{"formula": "molybdenum(VI) oxide-II", "case": "O vacancy defect (Vac_O), site 2e at 0.6 0.25 0.18, in equilibrium with the phases into which the crystal would decompose", "xc": "r2SCAN+rVV10 with HSE06 band edges", "remark": "further charges may be stable", "formation energy with the Fermi level at midgap [eV]": 0.40}
{"formula": "PbSn5As6", "sg": "Cm", "xc": "r2SCAN+D3(BJ)", "remark": "without LO-TO splitting", "highest-frequency Γ mode without LO–TO splitting [cm^-1]": 229}
{"formula": "Y4Zn2MgAl", "sg": "P4/mmm", "case": "1 + 1 superlattice", "xc": "PET-OMAD-S (machine-learned potential)", "bulk elastic modulus [GPa]": 54}
{"formula": "Co3Mn", "sg": "Immm", "xc": "DFT (r2SCAN)", "bare conduction-electron plasma energy E_p [eV]": 6.18, "lowest bare plasma energy over all polarisations [eV]": 5.70, "energy of the lowest-lying plasmon [eV]": 8.83, "solar absorptance of an opaque sample [%]": 37, "T_lum (film thickness 10 nm) [%]": 20, "bandwidth of hyperbolic dispersion [eV]": 0.00}
{"formula": "Ga(IO3)3", "sg": "P63", "case": "(11-20) surface, ending in half a plane of Ga over O, from the bulk band edges", "xc": "DFT (r2SCAN)", "surface ionization potential [eV]": 8.11}
{"formula": "L12 ZnPt3", "sg": "Pm-3m", "xc": "DFT (r2SCAN)", "bulk elastic modulus [GPa]": 236}
{"formula": "Bi2OSe2", "sg": "Cmc21", "case": "at 300 K", "xc": "r2SCAN+rVV10", "κ-weighted median phonon group velocity for transport along the most conductive direction [km s⁻¹]": 1.3, "median τ_ph (heat carriers, highest-κ direction) [ps]": 5.8}
{"formula": "MgWN2", "sg": "P63/mmc", "xc": "DFT (r2SCAN)", "ρ [g cm⁻³]": 10.13, "atomisation energy per atom [eV per atom]": 5.89}
{"formula": "calcium ferrite-type strontium indate", "case": "Cl-on-O substitution (Cl_O), site 4c at 0.48 0.25 0.28, in the growth that favours it most", "xc": "r2SCAN with HSE06 band edges", "remark": "further charges may be stable", "formation energy at the VBM for charge state 0 [eV]": 2.81}
{"formula": "Al2Mg2S3Te2", "sg": "P-3m1", "xc": "rev-vdW-DF2", "atomic volume [Å³/atom]": 24.1}
{"formula": "NbNa5O5", "sg": "C2/c", "xc": "DFT (r2SCAN)", "heat of formation [eV per atom]": -2.15}
{"formula": "TiPd9Sn2", "sg": "P4/mmm", "xc": "DFT (r2SCAN)", "Ti-site V_zz [×10²¹ V/m²]": 0.62, "Ti-site field-gradient asymmetry parameter": 0.00, "absolute value of eQV_zz/h at the titanium nucleus [MHz]": 3.70, "highest-frequency Ti NQR line [MHz]": 0.793, "Sn-site V_zz [×10²¹ V/m²]": 0.64, "Sn-site field-gradient asymmetry parameter": 0.00}
{"formula": "CrMoV2", "sg": "R-3m", "xc": "DFT (r2SCAN)", "density of states at the Fermi level [per eV per atom]": 0.77}
{"formula": "chalcopyrite zinc tin antimonide", "case": "start: HSE06", "xc": "G0W0@HSE06 with spin-orbit coupling", "G₀W₀ margin of the topological class [eV]": 0.39, "E_inv (G0W0, negative for inverted bands) [eV]": 0.39}
{"formula": "Ni2SrGe2", "sg": "Fmmm", "xc": "DFT (r2SCAN)", "ρ [g cm⁻³]": 6.519, "⟨d_NN⟩ [Å]": 2.539, "average distance d_avg from Ge to the 4 nearest atoms [Å]": 2.352}
{"formula": "AuRaSeF", "sg": "P4/nmm", "case": "-1.5% biaxial strain in the (110) plane, other dimensions held", "xc": "hybrid DFT (HSE06)", "lowest ω_opt(Γ) (< 0 if imaginary) [cm^-1]": -51.03}
{"formula": "magnesium silicon arsenide (110) (I-42d) deposited on cadmium silicon arsenide (110) (I-42d)", "xc": "r2SCAN+rVV10 with dielectric-dependent hybrid r2SCAN band edges", "remark": "not checked against measurements", "band offset VBM(MgSiAs2) − VBM(CdSiAs2) [eV]": -0.45, "band offset CBM(MgSiAs2) − CBM(CdSiAs2) [eV]": -0.02}
{"formula": "Ag2HgSnS4", "sg": "I-42m", "case": "electrons", "xc": "r2SCAN with spin–orbit coupling", "remark": "The undoped crystal's own electrons and holes change the coefficient by 10 μV/K or more up to 10¹⁸ per cm³ at 600 K and up to 10¹⁹ at 900 K, and the second set's often at heavier doping and lower temperature too. Those values hang on the gap, and on giving electrons and holes the same relaxation time. r2SCAN usually makes a gap too narrow. HSE06 gives these bands a gap of 0.96 eV", "thermoelectric power (TEP) at 900 K with doping of 1e+18 per cubic centimetre [uV/K]": -131, "thermoelectric power (TEP) at 900 K with doping of 1e+19 per cubic centimetre [uV/K]": -149, "thermoelectric power (TEP) at 900 K with doping of 1e+20 per cubic centimetre [uV/K]": -75}
{"formula": "NbVNiPt", "sg": "Pmmm", "xc": "DFT (r2SCAN)", "absolute value of eQV_zz/h at the vanadium nucleus [MHz]": 2.60, "highest-frequency V NQR line [MHz]": 0.534, "Ni-site V_zz [×10²¹ V/m²]": -2.13, "Ni-site field-gradient asymmetry parameter": 0.13, "absolute value of eQV_zz/h at the nickel nucleus [MHz]": 8.35, "highest-frequency Ni NQR line [MHz]": 4.19}
{"formula": "In6Se7", "sg": "P21/m", "xc": "HSE06 with spin–orbit coupling", "intrinsic carrier concentration at room temperature [cm⁻³]": 1.3e+16, "intrinsic carrier concentration at 600 K [cm⁻³]": 8.4e+17, "intrinsic carrier concentration at 900 K [cm⁻³]": 5.1e+18}
{"formula": "ErCrO4", "sg": "I41/a", "xc": "r2SCAN+U", "16 component of the elastic stiffness tensor in Voigt notation [GPa]": 30.8}
{"formula": "NaAgZrCl6", "sg": "P-31c", "xc": "r2SCAN+rVV10", "energy above hull (E_hull) [meV/atom]": 7, "atomisation energy per atom [eV per atom]": 3.85, "ρ [g cm⁻³]": 3.18}
{"formula": "barium orthovanadate", "sg": "R-3m", "measured": "density = 5.14 g/cm³ (hexagonal, 298 K)", "xc": "DFT (r2SCAN)", "ρ [g cm⁻³]": 5.16, "energy relative to competing phases [meV/atom]": -141, "atomisation energy per atom [eV per atom]": 6.08}
{"formula": "Al7GaBa2", "sg": "P-4m2", "xc": "DFT (r2SCAN)", "spectral reflectance R(λ) at 450 nm [%]": 65, "spectral reflectance R(λ) at 550 nm [%]": 61, "spectral reflectance R(λ) at 633 nm [%]": 60, "spectral reflectance R(λ) at 650 nm [%]": 59}
{"formula": "yttrium trifluoride", "sg": "P63/mmc", "measured": "YF3 (Pnma): volume = 11.96 Å³/atom (diffraction)", "xc": "DFT (r2SCAN)", "atomic volume [Å³/atom]": 11.5}
{"formula": "Hf2MoMn3", "sg": "R-3m", "xc": "DFT (r2SCAN)", "G-modulus [GPa]": 81.1, "Young's modulus E [GPa]": 207, "Poisson's ratio (μ)": 0.28, "ρ [g cm⁻³]": 11, "bulk modulus (K) [GPa]": 153, "universal elastic anisotropy (A_U)": 0.20}
{"formula": "In6Ir", "sg": "P4/mmm", "xc": "hybrid DFT (HSE06)", "remark": "doubtful", "DOS within ~0.2 eV of E_F [states/eV per atom]": 0.432}
{"formula": "C19H19NO", "sg": "Cc", "xc": "r2SCAN+rVV10", "closest C–H contact distance [Å]": 1.08, "closest C–N contact distance [Å]": 1.33, "closest C–O contact distance [Å]": 1.37, "nearest-neighbour spacing d(C–C) [Å]": 1.39}
{"formula": "AgCuMg", "sg": "P4/nmm", "xc": "DFT (r2SCAN)", "spectral reflectance R(λ) at 450 nm [%]": 59, "spectral reflectance R(λ) at 550 nm [%]": 68, "spectral reflectance R(λ) at 633 nm [%]": 87, "spectral reflectance R(λ) at 650 nm [%]": 89}
{"formula": "GdFeO3-type VTmO3", "xc": "r2SCAN+U", "bulk elastic modulus [GPa]": 208}
{"formula": "Au2HgSiTeS3", "sg": "Cm", "xc": "r2SCAN+rVV10", "ρ [g cm⁻³]": 7.35, "energy relative to competing phases [meV/atom]": 179, "atomisation energy per atom [eV per atom]": 3.30}
{"formula": "ZnCaSrAsP", "sg": "Cmc21", "case": "holes", "xc": "r2SCAN with spin–orbit coupling", "remark": "The undoped crystal's own electrons and holes change the coefficient by 10 μV/K or more up to 10¹⁸ per cm³ at 900 K, and the second set's often at heavier doping and lower temperature too. Those values hang on the gap, and on giving electrons and holes the same relaxation time. r2SCAN usually makes a gap too narrow. HSE06 gives these bands a gap of 1.39 eV", "peak τ-scaled power factor σS²/τ at 600 K under the constraint abs(S) ≥ 100 μV K⁻¹ [×10¹⁰ W/(m K² s)]": 17}